Simulation summary

Calculations on MgTiF6 [P-31c] with HSE06+BSE yield a binding energy of the lowest direct exciton of 3.456 eV, an energy of the lowest bright exciton of 4.703 eV, an onset of strong absorption (10 per μm) of 4.551 eV, a reflectance at 589 nm of 5.887 % and a refractive index at 589 nm of 1.641.
With HSE06+BSE, we obtain for YLuH<sub>2</sub>O<sub>2</sub>S<sub>2</sub> [No. 6] (biaxial ε<sub>∥</sub> = +1.2%, (001) plane) (remark: doubtful) a binding energy of the lowest direct exciton of 0.521 eV.
With G0W0+BSE, we obtain for beta-SeO<sub>2</sub> a binding energy of the lowest direct exciton of 1.119 eV, an energy of the lowest bright exciton of 4.845 eV and a refractive index at 589 nm with excitons of 2.108. Measurements on SeO2 (P42/mbc) find a refractive index of 1.76 (at 589 nm).
Calculations on Cs<sub>2</sub>SbF<sub>5</sub> [No. 63] with G0W0+BSE yield a binding energy of the lowest direct exciton of 1.631 eV, an energy of the lowest bright exciton of 6.273 eV and a refractive index at 589 nm with excitons of 1.606.
Calculations on calcium gallium oxide (Ca<sub>4</sub>Ga<sub>6</sub>O<sub>13</sub>) [No. 217] with HSE06+BSE yield a binding energy of the lowest direct exciton of 0.655 eV and a refractive index at 589 nm with excitons of 1.793.
With HSE06+BSE, we obtain for CsLaSe<sub>2</sub>O<sub>8</sub> [No. 164] (remark: doubtful) a binding energy of the lowest direct exciton of 2.479 eV, an energy of the lowest bright exciton of 3.722 eV and a refractive index at 589 nm with excitons of 1.694.
Calculations on C<sub>2</sub>H<sub>4</sub>O<sub>2</sub>SSe [No. 7] (-2% uniaxial deformation along [010]) with HSE06+BSE yield a binding energy of the lowest direct exciton of 1.977 eV and a refractive index at 589 nm with excitons of 1.881.
With HSE06+BSE, we obtain for BTe [No. 42] a binding energy of the lowest direct exciton of 0.264 eV, a reflectance at 589 nm of 28.20 % and a refractive index at 589 nm of 3.265.
Calculations on orthorhombic tridymite (SiO2) [C2221] with HSE06+BSE yield a binding energy of the lowest direct exciton of 1.335 eV and a refractive index at 589 nm with excitons of 1.524. Measurements on SiO2 (amorphous) find a refractive index of 1.46 (infrared). Measurements on SiO2 (α-quartz, P3121) find an exciton binding energy of 0.6 eV (single crystal, approximate, absorption edge minus first exciton peak).
Calculations on C<sub>2</sub>ZnN<sub>2</sub> [No. 122] (at 12 gigapascals) with HSE06+BSE yield a binding energy of the lowest direct exciton of 1.203 eV, an energy of the lowest bright exciton of 5.198 eV and a refractive index at 589 nm with excitons of 1.873. In experiments on C2ZnN2 (Pn-3m) at ambient pressure, the refractive index is 1.47 (powder, at 589 nm, grain immersion in white light).
Calculations on BNbO4 [F-43m] (+1% biaxial strain in the (001) plane) with HSE06+BSE yield a binding energy of the lowest direct exciton of 2.101 eV, an energy of the lowest bright exciton of 4.395 eV and a refractive index at 589 nm with excitons of 1.767.
Calculations on CsRb2AsO4 [I-42m] (on the lattice of CsK2AsO4) with HSE06+BSE yield a binding energy of the lowest direct exciton of 0.986 eV and a refractive index at 589 nm with excitons of 1.754.
Calculations on the (0 0 1) surface of aluminum phosphide (AlP) [No. 136] (slab thickness = 3.9 Å) with HSE06+BSE yield a binding energy of the lowest direct exciton of 1.240 eV and an energy of the lowest bright exciton of 2.179 eV.
Calculations on Li<sub>6</sub>PO<sub>5</sub>Br [No. 216] with HSE06+BSE yield a binding energy of the lowest direct exciton of 0.850 eV, an energy of the lowest bright exciton of 6.248 eV and a refractive index at 589 nm with excitons of 1.774.
Calculations on H2CdF4 [C2/m] with HSE06+BSE yield a binding energy of the lowest direct exciton of 1.210 eV and a refractive index at 589 nm with excitons of 1.532.
With HSE06+BSE, we obtain for LiLuS2 [R-3m] (-3% biaxial strain in the (0001) plane) (remark: doubtful) a binding energy of the lowest direct exciton of 0.443 eV, an energy of the lowest bright exciton of 3.486 eV and a refractive index at 589 nm with excitons of 2.687.